Calculated properties

According to PET-OMAD-S (machine-learned potential), zincblende AlSb has an average linear CTE at 300 K of 2.590 10⁻⁶/K, a heat-capacity-weighted average of the mode Grüneisen parameters at 300 K of 0.299, a constant-pressure heat capacity at 300 K of 45.50 J/(mol K) and an absolute entropy at 298.15 K of 65.04 J/(mol K). Experiment gives it a linear thermal expansion coefficient of 3.7 10⁻⁶/K (zincblende, 300 K), a Grüneisen parameter of 0.6 (high-temperature value, thermal expansion), a heat capacity of 46.4 J/(mol K) (zincblende, 298.15 K) and a standard entropy of 63 J/(mol K) (zincblende, 298 K).
At the PET-OMAD-S (machine-learned potential) level, zincblende BeTe shows an average linear CTE at 300 K of 6.991 10⁻⁶/K, a heat-capacity-weighted average of the mode Grüneisen parameters at 300 K of 0.795, a constant-pressure heat capacity at 300 K of 41.28 J/(mol K) and an absolute entropy at 298.15 K of 53.30 J/(mol K). When it is measured, the linear thermal expansion coefficient is 7.66 10⁻⁶/K (300 K, handbook value).
At the DFT-PBEsol level, B2 CsI shows an average linear CTE at 300 K of 50.60 10⁻⁶/K, a heat-capacity-weighted average of the mode Grüneisen parameters at 300 K of 2.164, a constant-pressure heat capacity at 300 K of 54.52 J/(mol K) and an absolute entropy at 298.15 K of 123.08 J/(mol K). Experimentally, CsI (Pm-3m) has a linear thermal expansion coefficient of 50 10⁻⁶/K (298 to 323 K), a Grüneisen parameter of 2.01 (CsCl structure, high-temperature limit), a heat capacity of 52.8 J/(mol K) (298.15 K, evaluated compilation) and a standard entropy of 123.1 J/(mol K) (B2, 298.15 K).
According to DFT (LDA), rocksalt ScS (pressurized to 7.5 GPa) has an average linear CTE at 300 K of 8.403 10⁻⁶/K, a heat-capacity-weighted average of the mode Grüneisen parameters at 300 K of 1.633, a constant-pressure heat capacity at 300 K of 44.44 J/(mol K) and an absolute entropy at 298.15 K of 47.06 J/(mol K).